First-principles data

Calculations on Mg2Ni6N (Fm-3m) with r2SCAN meta-GGA yield a bulk modulus B of 167 GPa.
With rVV10, we obtain for a P atom occupying a Se lattice site (P_Se) (site 5 of 8) in TaSn2PtSe8 (P3m1, #156) (1/32 substitution) an electronic density of states near the Fermi level (within about 0.4 eV) of 0.330 states/eV per atom.
Calculations on KFeAs2O7 (P-1, #2) with r2SCAN+U yield an electron effective mass along [1−10] of 7.9 m_0.
Calculations on an O-site vacancy (V_O) in normal spinel MgAl2O4 with DD-RSH-CAM (remark: further charges may be stable) yield a PL FWHM (300 K, hole capture, initial charge +1) of 0.86 eV.
Calculations on Hf2Cu3Au (P4mm, #99) with r2SCAN meta-GGA yield an average atomic basin volume of hafnium from Bader analysis of 14.1 Å^3, an average atomic basin volume of copper from Bader analysis of 15.1 Å^3 and an average atomic basin volume of gold from Bader analysis of 21.3 Å^3.
With r2SCAN with HSE06 band edges, we obtain for P on Si's site in Ag2ZnSiSe4 (I-4) (in the growth that favours it most) a defect formation enthalpy with the Fermi energy at midgap of 0.81 eV.
With r2SCAN meta-GGA, we obtain for Ba2CaMg (Imm2, #44) a free-carrier plasma frequency of 2.06 eV, an rms electron group velocity at EF of 3.29 ×10⁵ m/s, a resistivity–mean free path product (ρλ) of 41.1 ×10⁻¹⁶ Ω m², a smallest principal plasma frequency of 1.77 eV, a maximum plasma energy ħω_p of 2.46 eV and a product of resistivity and electron mean free path along the most favourable axis of 31.8 ×10⁻¹⁶ Ω m².
With r2SCAN meta-GGA, we obtain for Ti4Ta9V5Ge6C12 (Cm, #8) a ρ of 9.95 g/cc, a decomposition energy (negative if stable) of 7 meV atom⁻¹, a cohesion energy of 7.03 eV per atom and a DOS at EF of 0.38 per eV per atom.
With HSE06 hybrid DFT, we obtain for V(CO3)2 (P-1, #2) a magnitude of the largest V magnetic moment within atomic spheres of 0.81 μB.
Calculations on Ge at infinite dilution in ScSbSe (P4/nmm, #129) with r2SCAN meta-GGA (remark: it replaces Se) yield a heat of solution ΔH_sol at the solubility limit of 0.25 eV and a ΔV of 0.7 Å³ per solute atom.
With r2SCAN+rVV10, we obtain for monoclinic Cu6Sn5 (100) covered by cubic NbO (110) an interface separation energy of 2.08 J m-2, a shortest nearest-neighbor distance across the interface of 2.18 Å and a ΔΦ (NbO relative to Cu6Sn5) of -2.02 eV.
With r2SCAN+rVV10, we obtain for Rb3UNp3S8 (R-3m) an absolute local spin moment on U including SOC of 2.02 μB, an absolute local spin moment on Np including SOC of 3.44 μB and a total spin mag. moment incl. SO coupling of 13.49 μB per formula unit.
With HSE06 hybrid DFT, we obtain for MgCN2 (R-3m) (-0.5% biaxial strain in the (11-20) plane) a cell parameter along the c axis of 14.02 Å, a ρ of 2.463 g/cc, an average nearest-neighbor distance of 1.461 Å, a smallest first-neighbour distance of magnesium of 2.189 Å, a longest Mg–X distance (X = first-shell neighbor) of 2.199 Å and an out-of-plane strain ε⊥ for the (11-20) orientation of 0.353 %. In the lab, unstrained MgCN2 (R-3m) shows a = 3.273, c = 14.128 Å (powder X-ray diffraction).
Calculations on Fe3Co2Ni3 (P4mm) with r2SCAN meta-GGA yield a cell volume per atom of 11 Å3/atom.
Calculations on an interstitial H atom (H_i) in ordered CdSnAs0.5P1.5 (C2, #5) with HSE06 hybrid DFT yield a donor level (+/0) above Ev of 0.97 eV and a donor level (+/0) below Ec of 0.00 eV.
With r2SCAN meta-GGA, we obtain for SrMg9Ga2 (I4_1/amd, #141) a ρλ along the worst axis of 23.9 ×10⁻¹⁶ Ω m².
With r2SCAN meta-GGA, we obtain for Ba4Pd3Pt (Pmm2, #25) a calculated fundamental gap including spin–orbit effects of 0.00 eV.
Calculations on ordered In0.5Ga0.5S (R3m, #160) with r2SCAN meta-GGA yield a formation energy from the elements of -0.7 eV per atom.
With HSEsol, we obtain for ordered ZnZr0.5Ti0.5N2 (P3m1, #156) a cell volume per atom of 11 Å3/atom.
Calculations on FeCoIrZn (F-43m) with r2SCAN meta-GGA yield an imaginary dielectric function ε2 (interband only) at 0.5 eV of 22, an imaginary dielectric function ε2 (interband only) at 0.75 eV of 19, an imaginary dielectric function ε2 (interband only) at 1 eV of 16, an imaginary dielectric function ε2 (interband only) at 1.25 eV of 15, an imaginary dielectric function ε2 (interband only) at 1.5 eV of 18 and an imaginary dielectric function ε2 (interband only) at 2 eV of 36.
With r2SCAN meta-GGA, we obtain for PbPrO2Cl (P21/m) an electric field gradient Vzz at Pb of -19.6 ×10²¹ V/m², a η of the EFG at Pb of 0.14, an electric field gradient Vzz at Cl of -0.92 ×10²¹ V/m², a η of the EFG at Cl of 0.80, a Cl quadrupolar coupling constant CQ (absolute value) of 1.82 MHz and a highest ν_NQR(Cl) of 1.00 MHz.
Calculations on a (110)-oriented LiSr3IrO6 surface (C2/c, #15) (Sr-terminated, with O beneath, from the bulk band edges) with HSE06 hybrid DFT yield a surface electron affinity (EA) of 1.5 eV.
Calculations on Ce2VWN6 (P2_1/c, #14) with HSE06 hybrid DFT yield a calculated energy gap of 0.0 eV.
With r2SCAN meta-GGA, we obtain for Ti_i migration in wurtzite GaN (P6_3mc, #186) (2+ charge state, unpaired electrons: 2) (remark: If the spin changes on the way, to 0 unpaired electrons, the barrier in r2SCAN could be as low as 1.26 eV; If the spin changes on the way, to 0 unpaired electrons, the barrier in HSE06 could be as low as 1.52 eV) a (0 0 1) in-plane migration barrier of 1.94 eV and an Em (3D, upper bound) of 2.12 eV.